{"formula": "GST124(0001) [R-3m] with a zinc telluride (111)B [F-43m] overlayer", "xc": "r²SCAN+rVV10 with HSE06 band edges", "ΔE_c (film relative to the substrate) [eV]": 2.07}
{"formula": "ZnSc3N2", "sg": "P6_3/mmc", "xc": "r2SCAN", "R at λ = 450 nm [%]": 30, "R at λ = 550 nm [%]": 25, "R at λ = 633 nm [%]": 49, "R at λ = 650 nm [%]": 53}
{"formula": "CaIrIn4(100) surface", "sg": "Pmma", "case": "terminated by a half layer of In, with In and CaIrIn beneath", "xc": "r2SCAN", "electron work function [eV]": 4.13}
{"formula": "HfTiS4", "sg": "C2/m", "xc": "r²SCAN+rVV10", "bulk modulus K [GPa]": 40}
{"formula": "PdCuAu14", "sg": "P4/mmm", "xc": "r2SCAN", "interband part of Im ε(ω) at a photon energy of 3 eV": 7.4, "interband part of Im ε(ω) at a photon energy of 5 eV": 4.8}
{"formula": "MnGa2S4 (manganese gallium sulfide)", "sg": "Pm", "xc": "r2SCAN", "computed E_g (direct) [eV]": 1.51, "expt.": "MnGa2S4 (I-4): band gap = 3.75 eV (single crystal, along c, spectroscopic ellipsometry)"}
{"formula": "LaH2Br", "sg": "R-3m", "case": "4.5 GPa", "xc": "r²SCAN+D3(BJ)", "computed E_gap [eV]": 2.71}
{"formula": "RhSb2", "sg": "P21/c", "case": "at 600 K", "xc": "r2SCAN", "lattice contribution to the thermal conductivity along a within one grain of size 100 nm [W m⁻¹ K⁻¹]": 4.7, "b-axis κ_ph within one 100 nm crystallite [W m⁻¹ K⁻¹]": 5.7, "lattice contribution to the thermal conductivity along c within one grain of size 100 nm [W m⁻¹ K⁻¹]": 5.2}